With DFT-HSE06, we obtain for RhSr₂BaO₆ (#14) a computed minimum direct energy gap of 1.54 eV.
Experimentally, Cs5P5Se12 (P-4) has an optical gap of 2.17 eV (approximate, absorption edge). With SCAN, we obtain for Cs₅P₅Se₁₂ (#81) a computed minimum direct energy gap of 1.98 eV.
Calculations on RbCl2F7 (P-1) with DFT-HSE06 yield a computed minimum direct energy gap of 4.86 eV and a computed electronic band gap E_g with SOC included of 4.84 eV.
With DFT-HSE06, we obtain for rocksalt YbTe a computed minimum direct energy gap of 1.40 eV.
Calculations on Ni₂CuTeO₆ (#1) with DFT-HSE06 yield a computed minimum direct energy gap of 2.99 eV and a computed electronic band gap E_g with SOC included of 2.95 eV.
Calculations on ScTlK₂Cl₆ (#146) with DFT-HSE06 yield a computed minimum direct energy gap of 4.72 eV, a computed electronic band gap E_g with SOC included of 4.52 eV and a computed lowest direct energy gap with spin–orbit effects of 4.59 eV.
Calculations on Cs2KGa3F12 (R-3m) with DFT-HSE06 yield a computed minimum direct energy gap of 8.12 eV and a computed electronic band gap E_g with SOC included of 8.08 eV.
Calculations on Am₂GeMoO₈ (#82) with DFT-HSE06 yield a computed minimum direct energy gap of 2.49 eV.
With HSE06+D3, we obtain for LuCd₄O₁₀B₃ (#8) a computed minimum direct energy gap of 3.97 eV.
In experiments on ZnIn2S4 (hexagonal, P63mc), the optical gap is 2.44 eV (powder, hydrothermal flower-like particles about 1 um across, approximate value, UV-vis diffuse reflectance). In experiments on ZnIn2S4 (phase not stated), the band gap is 2.2 eV. With DFT-HSE06, we obtain for hexagonal ZnIn2S4 (P-3m1) a computed minimum direct energy gap of 1.05 eV and a computed electronic band gap E_g with SOC included of 1.02 eV.
With DFT-HSE06, we obtain for LiCoP3O9 (P212121) a computed minimum direct energy gap of 4.90 eV.
Calculations on C₁₂H₁₂CdCl₂N₄ (#2) with DFT-HSE06 yield a computed minimum direct energy gap of 4.51 eV and a computed electronic band gap E_g with SOC included of 4.51 eV.
With r²SCAN+U, we obtain for V₂BeO₄ (#88) a computed minimum direct energy gap of 1.23 eV.
When RhLaO3 (Pnma) is measured, the band gap is 1.35 eV. Calculations on orthorhombic RhLaO₃ (r²SCAN-relaxed geometry) with HISS yield a computed minimum direct energy gap of 3.12 eV.
Calculations on MgBeO2 (P3121) with DFT-r2SCAN yield a computed minimum direct energy gap of 5.77 eV.
Calculations on Ag2HgGeTe4 (I-4) with DFT-HSE06 yield a computed minimum direct energy gap of 0.57 eV, a mass density of 6.40 g/cm³ and a decomposition energy ΔE_d (compound minus competing phases) of -14 meV/atom.
Calculations on BeNa₂K₂P₂ (#166) with DFT-HSE06 yield a computed minimum direct energy gap of 2.01 eV.
Calculations on BaS₂H₂ (#62) with DFT-HSE06 yield a computed minimum direct energy gap of 4.57 eV and a computed electronic band gap E_g with SOC included of 4.46 eV.
With DFT-HSE06, we obtain for tavorite LiVPO₄F a computed minimum direct energy gap of 3.21 eV.
With DFT-r2SCAN, we obtain for Ba2CuO2F (R-3m) a computed minimum direct energy gap of 2.55 eV.
Calculations on CdN₄H₁₂B₆O₁₀ (#43) with DFT-HSE06 yield a computed minimum direct energy gap of 6.14 eV and a computed electronic band gap E_g with SOC included of 6.14 eV.
Calculations on NiMg₆O₈ (#225) with DFT-HSE06 yield a computed minimum direct energy gap of 3.68 eV, a mass density of 3.83 g/cm³ and a decomposition energy ΔE_d (compound minus competing phases) of 14 meV/atom.
Experiment gives MoZnO4 (P2/c) a band gap of 3.22 eV (wolframite) and a band gap of 3.17 eV (powder, diffuse reflectance). Experiment gives MoZnO4 (P-1) a density of 4.34 g/cm³. Calculations on beta-MoZnO₄ with DFT-HSE06 yield a computed minimum direct energy gap of 3.78 eV, a computed electronic band gap E_g with SOC included of 3.75 eV, a mass density of 5.67 g/cm³ and a decomposition energy ΔE_d (compound minus competing phases) of 45 meV/atom.
With DFT-HSE06, we obtain for ErCu3O2(SeO3)2Cl (Pmmn) (remark: 4f levels left out) a computed minimum direct energy gap of 3.53 eV.